DFT results

cubic LiLuPtSn in No. 216 / LDA / incompressibility: 120 GPa
monolayer PbI2 on Ta(110) / r²SCAN+rVV10 (remark: the sheet didn't stay whole) / unrelaxed interfacial cleavage energy: 2.236 J/m^2 / sheet-to-surface distance: 2.333 Å / work function Φ of the contact: 4.931 eV / shift of the vacuum level caused by the 2D overlayer: -0.551 eV
ringwoodite (dimagnesium silicate) / r²SCAN+U (remark: without LO-TO splitting) / highest phonon wavenumber at q = 0 (without LO–TO splitting): 833 1/cm; vs experimental value: highest zone-centre phonon 837 cm⁻¹ (spinel, powder, micro-Raman)
tetragonal La4Cu3Sb8 in No. 115 / r²SCAN+rVV10 / plasma energy: 4.21 eV / rms electron group velocity at E_F: 7.34 ×10⁵ m/s / bulk resistivity × electron mean free path: 23.7 ×10⁻¹⁶ Ω m² / smallest intraband plasma frequency: 0.96 eV / plasma frequency along the direction where it is highest: 5.11 eV / product of resistivity and electron mean free path along the most favourable axis: 16.3 ×10⁻¹⁶ Ω m²
bixbyite diindium trioxide, Ti–Ge defect pair (Ti_{In}–Ge_{In}) / HSE06 (remark: shallow levels aren't counted) / charge state stable across the entire band gap: 2 e
half-Heusler MnIrSb / r2SCAN / ΔH_f: -0.4 eV atom⁻¹
orthorhombic BaAl2Si2 in No. 62, valence-band holes / HSE06 + spin-orbit coupling / 600 K Seebeck coefficient when doped to 1e+18 carriers per cubic centimeter: -4 uV/K / 600 K Seebeck coefficient when doped to 1e+19 carriers per cubic centimeter: 0 uV/K / 600 K Seebeck coefficient when doped to 1e+20 carriers per cubic centimeter: 28 uV/K / 600 K Seebeck coefficient when doped to 1e+21 carriers per cubic centimeter: 49 uV/K
tetragonal HfSe2 (hafnium(IV) selenide) in No. 122 / r2SCAN / theoretical density: 5.552 g/cm³ / mean nearest-neighbor separation: 2.515 Å / lattice parameter along the a axis: 6.053 Å / unit-cell edge length c: 10.99 Å / mean bond length between the Hf site and its 4 nearest neighbours: 2.515 Å; vs experimental value: HfSe2 (P-3m1): density 7.46 g/cm³
cubic Fe2RuGa in No. 216 / r2SCAN / ε_1 at 633 nm: 7.2 / imaginary part of the dielectric constant at a wavelength of 633 nm: 34
tetragonal BaTe3 (barium tritelluride) in No. 113, I incorporated on the Te sublattice, site 4e at 0.2 0.7 0.5 / HSE06 (remark: further charges may be stable) / trap level E_t − E_v (0/+1): 1.07 eV / trap depth E_c − E_t (0/+1): 0.43 eV / trap level E_t − E_v (-1/0): 1.17 eV / trap depth E_c − E_t (-1/0): 0.32 eV
Ga3Sn4 in C2/m / r2SCAN / bandwidth of hyperbolic dispersion: 0.00 eV / mean imaginary dielectric constant ε₂ due to interband transitions at wavelengths of 800 to 2500 nm: 57
monoclinic AgHI in No. 12 / HSE06 / computed direct band gap: 3.25 eV / computed band gap with SOC: 2.93 eV / computed smallest direct gap including spin–orbit coupling (SOC): 2.93 eV
PtSe2 bilayer / r²SCAN+rVV10 / normal stiffness per unit area: 39.9 GPa/nm / shear stiffness: 36.0 GPa/nm / z_min(upper-layer nuclei) − z_max(lower-layer nuclei): 2.80 Å
monoclinic Mg2Ru3Ga5 in No. 15 / r2SCAN / average volume of magnesium atoms by Bader partitioning: 6.0 Å^3 / average volume of ruthenium atoms by Bader partitioning: 21.5 Å^3 / average volume of gallium atoms by Bader partitioning: 15.6 Å^3
cubic Be3ZnSe4 in No. 215, +0.5% biaxial strain in the (110) plane / GFN1-xTB (tight binding) / volume: 19 Å³ per atom
orthorhombic Sr2Au3Bi in No. 69 / r2SCAN / bandwidth of hyperbolic dispersion: 0.15 eV / mean imaginary dielectric constant ε₂ due to interband transitions at wavelengths of 800 to 2500 nm: 22